First-principles data

GaAl2P2Sb (Cm) was studied in PET-OMat-S (machine-learned potential), where its elastic Debye temperature equals 381.4 K. calcite LuBO3 (R-3c, rhombohedral) was studied in DFT-PBEsol, where its elastic Debye temperature equals 460.0 K. TiY3N4 (Pm-3m, cubic) was studied in PET-OMAD-S (machine-learned potential), where its elastic Debye temperature equals 678.1 K. ferroelectric NaNO2 was studied in DFT-PBEsol, where its elastic Debye temperature equals 327.6 K. Experimentally, NaNO2 (Imm2) has a Debye temperature of 302 K (single crystal, calorimetric, specific heat below about 4 K). LaYRu6B4 (P6/mmm) was studied in PET-OMAD-S (machine-learned potential), where its elastic Debye temperature equals 429.3 K. Within DFT-PBEsol, ZnPd (P4/mmm, tetragonal) (on the lattice of NiZn) is found to have an elastic Debye temperature of 463.2 K. Within DFT-PBEsol, Al2CuTi (P-6m2, hexagonal) is found to have an elastic Debye temperature of 535.6 K. Within DFT-r2SCAN, InCuAg (F-43m, cubic) is found to have an elastic Debye temperature of 162.1 K. Within DFT-PBEsol, Al2CuIr (P4/mmm, tetragonal) is found to have an elastic Debye temperature of 307.7 K. Al2PtIr (P4/mmm, tetragonal) was studied in DFT-PBEsol, where its elastic Debye temperature equals 366.3 K. RuCoSi2 (P4/mmm) was studied in DFT-PBE, where its elastic Debye temperature equals 468.2 K. Within DFT (LDA), CoGe (Pm-3m, cubic) is found to have an elastic Debye temperature of 275.5 K. In experiments on CoGe (P213), the Debye temperature is 403 K (calorimetric, T^3 term of the low-temperature heat capacity). Within DFT-PBEsol, AlGaInN3 (P3m1, trigonal) is found to have an elastic Debye temperature of 545.9 K. stishovite (SiO2) was studied in DFT-PBEsol, where its elastic Debye temperature equals 1170 K. In experiments on it, the Debye temperature is 1217 K (stishovite, from elastic constants, from room-temperature mean sound velocity). VTiC2 (P4/mmm, tetragonal) was studied in DFT-PBEsol, where its elastic Debye temperature equals 977.3 K. Within DFT-PBEsol, ZrVC2 (P4/mmm) is found to have an elastic Debye temperature of 794.9 K. Within DFT-PBEsol, Ti2NiRh (P4/mmm, tetragonal) is found to have an elastic Debye temperature of 355.8 K. 2H-SiC (P63mc, hexagonal) (started as wurtzite) was studied in EDIP (force field), where its elastic Debye temperature equals 1041 K. In experiments on SiC (phase not stated), the Debye temperature is 1200 K (298 K). δ-WN was studied in DFT-PBEsol, where its elastic Debye temperature equals 513.4 K. MgTe (Cmc21, orthorhombic) was studied in PET-OMAD-S (machine-learned potential), where its elastic Debye temperature equals 181.1 K. Within DFT-PBEsol, orthorhombic PdSi is found to have an elastic Debye temperature of 404.1 K. Within DFT-PBEsol, GaY2ScN4 (R-3m, rhombohedral) is found to have an elastic Debye temperature of 553.1 K. Within DFT-PBEsol, B2AsSb (P-4m2, tetragonal) is found to have an elastic Debye temperature of 551.5 K. AlB2-type YB2 (at 4 GPa) was studied in DFT-PBEsol, where its elastic Debye temperature equals 819.8 K.